Simulation summary

With HSE06, we obtain for SrNiO3 [Pm-3m] (remark: doubtful) a magnetic moment of 0.00 μB/atom.

With r²SCAN, we obtain for LuAsO4 (lutetium orthoarsenate) [I4_1/a] a magnetic moment of 0.00 μB/atom.

Calculations on AlVCl4I2 [C2/m] with r2SCAN+rVV10 yield a magnetic moment of 0.25 μB/atom.

Calculations on PtMn [P4/mmm] ((100) in-plane biaxial strain of +1%) with HSE06 yield a magnetic moment of 0.00 μB/atom.

Calculations on NiMn5Br12 [C2/m] with r2SCAN+U+rVV10 yield a magnetic moment of 0.72 μB/atom.

Calculations on NpSn3 [Pm-3m] (+4.5% biaxial strain in the (001) plane) with PBEsol+SOC yield a magnetic moment of 0.00 μB/atom.

Calculations on CaScAs [I4/mmm] with r²SCAN yield a magnetic moment of 0.24 μB/atom.

Calculations on TiVIr2O8 [Immm] with LDA yield a magnetic moment of 0.04 μB/atom.

With r²SCAN, we obtain for W2Mn3Si [P6_3/mmc] a magnetic moment of 0.00 μB/atom.

Calculations on Ce2Ru2Al [Cmce] with r²SCAN yield a magnetic moment of 0.09 μB/atom.

With PBEsol0, we obtain for SrFe2O6 [P-31m] (remark: not the ground state) a magnetic moment of 0.67 μB/atom.

With r²SCAN, we obtain for Fe6Be2N [Fm-3m] a magnetic moment of 0.00 μB/atom.

Calculations on CaMnRhAs2 [I-4m2] with r²SCAN yield a magnetic moment of 0.00 μB/atom.

Calculations on K2CaAtO6 [Fm-3m] with r²SCAN yield a magnetic moment of 0.10 μB/atom.

With r²SCAN, we obtain for Ba6Ga2O [P2_1/c] a magnetic moment of 0.12 μB/atom.

With PBEsol+SOC, we obtain for NaCeS2 [R-3m] a magnetic moment of 0.24 μB/atom.

Calculations on Y7Rh2Pd2 [Imm2] with r²SCAN yield a magnetic moment of 0.08 μB/atom.

With r2SCAN+rVV10, we obtain for a nanosheet of MnSeTe (two monolayers in the same orientation, selenium above tellurium) a magnetic moment of 1.04 μB/atom.

With revTPSS, we obtain for spinel cadmium iron oxide [Fd-3m] (remark: in its own antiferromagnetic order) a magnetic moment of 0.00 μB/atom.

Calculations on Zr4RhSi [P4/mcc] with r²SCAN yield a magnetic moment of 0.00 μB/atom.

Calculations on SrCuScTe3 [Cmcm] with r²SCAN yield a magnetic moment of 0.00 μB/atom.

With HISS, we obtain for Ni3Co4Ge2 [P-3m1] a magnetic moment of 1.09 μB/atom.

With r²SCAN, we obtain for Hf2TiTaGa2 [P-4m2] (remark: the magnetic order is undecided) a magnetic moment of 0.00 μB/atom.

In experiments on BaRuO3 (3C cubic perovskite, Pm-3m), the saturation moment per atom is 0.16 μB. With r²SCAN, we obtain for 4H-barium ruthenium trioxide [P6_3/mmc] a magnetic moment of 0.00 μB/atom.